Computed values

PdGe<sub>12</sub>Si<sub>16</sub>P<sub>3</sub> (space group P1) by r²SCAN => net magnetization 0.014 T, spin polarization of the density of states at the Fermi level -4 %
ScV4Ru5 (space group P4/mmm), (110) surface, 4.2 Å film by r²SCAN => work function 4.41 eV
CrAsS<sub>3</sub> (space group Pnma), 600 K by r2SCAN+rVV10 => upper cut-off frequency enclosing 50% of the integrated spectral thermal conductivity κ(ω) 84 cm-1, upper cut-off frequency enclosing 90% of the integrated spectral thermal conductivity κ(ω) 161 cm-1
Zr<sub>6</sub>C<sub>2</sub>O (space group P4<sub>2</sub>/mnm) by r2SCAN+rVV10 => electronic DOS in a window of about ±0.4 eV centered on the Fermi energy 0.541 states/eV per atom
VNi<sub>14</sub>Cu (space group P4/mmm) by r²SCAN => m(V) -0.66 μB
K<sub>2</sub>MnGeBr<sub>6</sub> (space group R-3) by r2SCAN+U+rVV10 => ab-plane effective electron mass 0.60 mₑ, m<sub>e</sub>*[001] 0.53 mₑ
Sr<sub>2</sub>RhO<sub>3</sub> (space group Immm) by r²SCAN => 11 component of the elastic stiffness tensor in Voigt notation 150 GPa, 12 component of the elastic stiffness tensor in Voigt notation 56.8 GPa, 13 component of the elastic stiffness tensor in Voigt notation 57.0 GPa, 22 component of the elastic stiffness tensor in Voigt notation 346 GPa, 23 component of the elastic stiffness tensor in Voigt notation 65.3 GPa, 33 component of the elastic stiffness tensor in Voigt notation 246 GPa
AgCdGaTe<sub>3</sub> (space group Cm) by HSE06 => valence band complexity factor N<sub>v</sub>*K* from HSE06 1.3, smallest eigenvalue of the HSE06 hole effective mass tensor 0.13 mₑ, HSE06-calculated hole mass m<sub>h</sub> along the highest-mass direction 1.93 mₑ, HSE06 minimum direct VB1–VB2 splitting near the VBM 0.23 eV, assured N<sub>v</sub>*K* for holes (HSE06) 1.3, assured hole density-of-states effective mass (HSE06) 0.36 mₑ
Al<sub>8</sub>SbAs<sub>7</sub> (space group F-43m), 600 K by r²SCAN => median mean free path of heat-carrying phonons 180 nm, median heat-carrier speed 2.9 km/s, median lifetime of heat-carrying phonons 59 ps
Ga<sub>12</sub>Al<sub>6</sub>Sn (space group R-3m) by r²SCAN => PDOS(E<sub>F</sub>) of gallium 4s orbitals per eV per atom of Ga 0.088, PDOS(E<sub>F</sub>) of gallium 4p orbitals per eV per atom of Ga 0.26, PDOS(E<sub>F</sub>) of aluminum 3p orbitals per eV per atom of Al 0.19, PDOS(E<sub>F</sub>) of tin 5s orbitals per eV per atom of Sn 0.072, PDOS(E<sub>F</sub>) of tin 5p orbitals per eV per atom of Sn 0.34
AgCrOF<sub>4</sub> (space group P-1) by r2SCAN+U => shear modulus G 29.0 GPa, Young's modulus of elasticity 74.8 GPa, Poisson ratio (ν) 0.29, density 4.67 g/cc, inverse volume compressibility 49.0 GPa, Ranganathan–Ostoja-Starzewski anisotropy index 8.6
lithium orthophosphate (space group I-42m) by HSE06 => theoretical band gap E<sub>g</sub> 7.93 eV [lab value: Li3PO4 (Pnma): optical gap 8.37 eV (single crystal, 78 K, optical absorption edge at K = 100 cm-1)]
PtS2 on PtTeS by r2SCAN+rVV10 with HSE06 band edges => conduction band offset ΔE<sub>c</sub> (positive if lower in PtTeS) 0.922 eV
Ga2Al2BP5 (space group R3m), +0.5% biaxial strain in the (10-10) plane by PBEsol => frequency of the lowest Γ-point optical mode (negative values denote imaginary frequencies) 64.22 cm-1
TiB on 3C-SiC(001) by r2SCAN with HSE06 band edges (remark: this method failed its lab check) => electron Schottky barrier 0.20 eV, hole Schottky barrier 2.02 eV
ZnRhF5 (space group C2/c), F vacancy, site 4e at 0 0.12 0.25 by r2SCAN with HSE06 band edges => no. of unpaired electrons for defect charge +1 0.00, no. of unpaired electrons for defect charge 0 1, no. of unpaired electrons for defect charge -1 0.00
ZrSeS<sub>4</sub> (space group P2/m) by r2SCAN+D3(BJ) => directionally averaged hole effective mass (harmonic mean) 0.223 mₑ, arithmetic mean of the Voigt and Reuss shear moduli 24.22 GPa, E<sub>VRH</sub> 59.58 GPa, Voigt-Reuss-Hill Poisson ratio ν<sub>VRH</sub> 0.230
wolframite-type manganese(II) molybdate by r2SCANh => net magnetic moment μ 0.00 μB/atom
BaLa2Se4 (space group I-42d), at 600 K by r2SCAN+rVV10 => force from third-order IFCs as % of that from second-order IFCs at classical thermal displacements 22, 4ph percentage of the scattering rate of heat-carrying modes 11, tunnelling contribution as a percentage of thermal conductivity 29
ilmenite-type sodium metabismuthate by derived from AMSET without the carriers' screening of phonons (r2SCAN's bands fitted to HSE06's, with spin-orbit coupling), and from the phonons' Boltzmann equation (r2SCAN) => peak n-type ZT at 900 K with the lattice thermal conductivity scaled from 300 K 0.121
Al5N3O3 (space group Pmm2) by r²SCAN => formation energy -2.34 eV per atom
CoRuSi (space group P4/nmm) by r²SCAN => Co 3d electron count per atom (filled states) 7.9, mean energy of the filled cobalt 3d states measured from the Fermi level -2.42 eV, Ru 4d electron count per atom (filled states) 7.4, mean energy of the filled ruthenium 4d states measured from the Fermi level -2.80 eV, Si 3p electron count per atom (filled states) 2.8, mean energy of the filled silicon 3p states measured from the Fermi level -4.53 eV
NaCuHfSeS2 (space group Cmcm) by r²SCAN => d<sub>NN</sub>(Cu–S) 2.26 Å, d<sub>NN</sub>(Cu–Se) 2.42 Å, d<sub>NN</sub>(Hf–S) 2.56 Å, d<sub>NN</sub>(Na–Se) 3.00 Å
I4/mmm In(101) on Pm-3m BaSnO3(110), fit 3 by r2SCAN+rVV10 => shortest nearest-neighbour distance across the interface 2.11 Å, interfacial dipole -0.625 eV
gold (001) bonded to zircon-type hafnium silicate (101) by r2SCAN+rVV10 => interlayer distance at the interface 2.45 Å
beta-YPS, substitutional Cl on the O site, 2c position, (x, y, z) = (0, 0, 0.5), growth chemical potentials minimizing the defect's E<sub>form</sub> by r2SCAN with HSE06 band edges (remark: further charges may be stable) => formation energy at the VBM for charge state +1 -2.17 eV, formation energy at the VBM for charge state -1 9.46 eV
SiSn (space group P63mc) by GFN1-xTB (tight binding) (remark: without LO-TO splitting) => highest-frequency Γ mode without LO–TO splitting 362 cm-1
LiNiMnO<sub>4</sub> (space group Imma), start: r²SCAN+U by DFT (r2SCAN+U) => starting DFT+U (r2SCAN+U) gap for G0W0 0.52 eV
Y<sub>2</sub>InGa (space group P4/mmm) by r²SCAN => wavelength of the reflectance dip 530 nm, dip reflectivity R<sub>dip</sub> 54 %
Hf<sub>2</sub>Zn (space group I4/mmm) by r²SCAN => atomic volume 19.5 Å³ per atom
Chevrel-phase YMo<sub>6</sub>S<sub>8</sub> (space group R-3) by r²SCAN => rms vibrational amplitude of yttrium in the c direction at 298 K 0.068 Å, root mean square atomic displacement (Y, ⊥ c, 298 K) 0.285 Å, rms vibrational amplitude of molybdenum in the c direction at 298 K 0.060 Å, root mean square atomic displacement (Mo, ⊥ c, 298 K) 0.065 Å, rms vibrational amplitude of sulfur in the c direction at 298 K 0.076 Å, root mean square atomic displacement (S, ⊥ c, 298 K) 0.081 Å
LaCoC<sub>2</sub> (space group Amm2) by r²SCAN => PDOS(E<sub>F</sub>) of lanthanum 5d orbitals per eV per atom of La 0.25, PDOS(E<sub>F</sub>) of lanthanum 4f orbitals per eV per atom of La 0.048, PDOS(E<sub>F</sub>) of cobalt 3d orbitals per eV per atom of Co 0.61, PDOS(E<sub>F</sub>) of carbon 2p orbitals per eV per atom of C 0.11